C₉H₁₀N₂S₂ in P1̄, triclinic
functional: r²SCAN+rVV10
nearest neighbours (H–N): 1.03 Å
nearest neighbours (C–H): 1.08 Å
nearest neighbours (C–N): 1.29 Å
nearest neighbours (C–C): 1.38 Å
nearest neighbours (C–S): 1.67 Å

Pb₈Zn(BO₃)₆ in R3̄, rhombohedral
functional: r2SCAN
bulk modulus: 48 GPa

CaPdPtGe₂ in I4̄m2, tetragonal
functional: HSE12s+SOC
density of states within about 0.2 eV of the Fermi level: 0.421 states/eV per atom

Mg₆PtBi₂ in P6̄2m, hexagonal
functional: r2SCAN
interband ε2 (0.5 eV): 12
interband ε2 (0.75 eV): 13
interband ε2 (1 eV): 17
interband ε2 (1.25 eV): 20
interband ε2 (1.5 eV): 17
interband ε2 (2 eV): 24

RbTlGe₂F₆ in C2/c, monoclinic
functional: r2SCAN
calculated least direct gap with spin-orbit coupling: 3.52 eV

BaPt(SO4)2 in C2/m, electrons
functional: HSE06 + spin-orbit coupling
Seebeck coefficient at 600 K (doping 1e+18 per cm³): -759 μV/K
Seebeck coefficient at 600 K (doping 1e+19 per cm³): -561 μV/K
Seebeck coefficient at 600 K (doping 1e+20 per cm³): -361 μV/K
Seebeck coefficient at 600 K (doping 1e+21 per cm³): -154 μV/K

Ba₂CrNbO₆ in Fm3̄m, cubic, +0.8% uniaxial strain parallel to [111]
functional: PBEsol
remark: not the ground state
lattice constant a: 7.998 Å
density: 6.693 g/cm³
mean distance to the nearest neighbour: 2.163 Å
shortest distance from Ba to its first shell of neighbours: 2.818 Å
longest distance from Ba to its first shell of neighbours: 2.839 Å
mean transverse strain: -0.193 %
measured: unstrained Ba2CrNbO6 (Fm-3m): a = 8.055 Å (powder, Rietveld refinement)

a-GeO₂ on a Si substrate
functional: dielectric-dependent PBE0
remark: a learned potential made the glass; this method failed its lab check
calculated insulator gap: 6.645 eV

UPdSn in P6₃/mmc, hexagonal
functional: r2SCAN
bulk modulus: 111 GPa

CsIrF₆ in R3̄, rhombohedral
functional: r²SCAN shifted to the HSE06 gap
refractive index at long wavelengths: 1.64
electronic permittivity: 2.69
refractive index at 589 nm: 1.62
birefringence at long wavelengths: 0.003
birefringence at 589 nm: 0.049
onset of direct absorption at 1 per μm: 2.03 eV

Ti4Rh4Sb3As in P-43m
functional: HSE06
formation energy: -1.1 eV per atom

Hf5PtZn4 in P4/mmm
functional: r2SCAN
interband ε2 (0.5 eV): 50
interband ε2 (0.75 eV): 38
interband ε2 (1 eV): 35
interband ε2 (1.25 eV): 28
interband ε2 (1.5 eV): 27
interband ε2 (2 eV): 25